Calculated properties

formula	space group	case	theory	volume [Å³/atom]	observed
Hf2CuIr	Fm-3m	-	PET-OMat-S (machine-learned potential)	17.3	-
Heusler Fe2VGa	-	-	r2SCAN+rVV10	12.0	-
Hf3N2	R-3c, no. 167	-	r2SCAN+rVV10	13.7	-
La2Pd4GeSb3	P-4m2, no. 115	-	mBEEF	21.5	-
In3Al4As4Sb3	R3m, no. 160	-	SevenNet-0 (machine-learned potential)	28.9	-
CoMg	Pm-3m, no. 221	-	LDA	12.9	CoMg (Fd-3m): volume = 15.57 Å³/atom (diffraction)
Rb2PbIBr6	P-1, no. 2	-	r2SCAN+rVV10	36.1	-
Ba2Cu2Cd2S5	C2/m, no. 12	-	r2SCAN	23.2	-
Mn2Pt	P-3m1, no. 164	at 20 GPa	PET-OMat-S (machine-learned potential)	12.5	-
La2BiS5	Pbam, no. 55	-	r2SCAN+rVV10	23.3	-
Ba5S4Br	Immm	-	r2SCAN+rVV10	32.9	-
FeSnAl	I4mm, no. 107	-	LDA	14.8	-
ordered In0.25Al0.75P	P3m1, no. 156	-	r2SCAN	21.8	-
ZrAgIn	F-43m, no. 216	-	r2SCAN	22.6	-
InGa3AsSb3	Amm2, no. 38	-	PET-OMAD-S (machine-learned potential)	28.4	-
YScV2O8	I-4m2	-	LDA	12.0	-
Nb4InGaC2	P-6m2, no. 187	(0001)-plane biaxial strain: -0.8%	PET-MAD-S 1.6 (machine-learned potential)	15.0	-
NaEu4S5	I4/m	-	r2SCAN+rVV10	24.6	-
NdErB2N4	R32	-	r2SCAN	11.5	-
PdBr4	I4_1md, no. 109	-	r2SCAN+SOC	27.3	-
MgAu3B	Amm2, no. 38	-	MACE-MPA-0 (machine-learned potential)	17.0	-
MoGe2	P6222	-	r2SCAN	15.0	MoGe2 (Pnma): volume = 15.65 Å³/atom (diffraction)
NbVN2	Pmm2, no. 25	superlattice with 2/2 periodicity	r2SCAN	9.7	-
TiCoRuZn	P4mm, no. 99	-	r2SCAN	13.2	-